First-principles data

pyrochlore iridate Y<sub>2</sub>Ir<sub>2</sub>O<sub>7</sub> / DFT-r2SCAN / volume: 12 Å3/atom
orthorhombic YNiGa<sub>2</sub>Al<sub>2</sub> in Cmcm, #63 / DFT-r2SCAN / volume: 17 Å3/atom
monoclinic ordered K<sub>0.5</sub>Li<sub>1.5</sub>PaSe<sub>3</sub> in C2/m, #12 / r2SCAN+rVV10 / volume: 26 Å3/atom
tetragonal LaMnGa<sub>3</sub> in I-4m2, #119 / DFT-r2SCAN / volume: 20 Å3/atom
hexagonal TiN in P-62m, #189 / DFT-r2SCAN / volume: 10 Å3/atom; vs experimental value: TiN (Fm-3m): volume = 9.49 Å³/atom (diffraction)
hexagonal BaNi<sub>2</sub>Cu<sub>3</sub> in P6/mmm, #191 / PET-OMat-S (machine-learned potential) / volume: 16 Å3/atom
CaScAu2Ga2 in P-3m1 / r2SCAN+SOC / volume: 20 Å3/atom
tetragonal Cu<sub>2</sub>CdGeTe<sub>4</sub> in I-4, #82 / r2SCAN+rVV10 / volume: 28 Å3/atom
cubic ordered Mg<sub>0.25</sub>Cd<sub>0.75</sub>O in P-43m, #215 / DFT-r2SCAN / volume: 15 Å3/atom
monoclinic ordered Sr<sub>0.5</sub>Ca<sub>1.5</sub>UN<sub>3</sub> in C2/m, #12 / DFT-r2SCAN / volume: 16 Å3/atom
PtWO4 in Cmmm / DFT-HSE06 / volume: 17 Å3/atom
TmHO in Pnma / DFT-r2SCAN / volume: 12 Å3/atom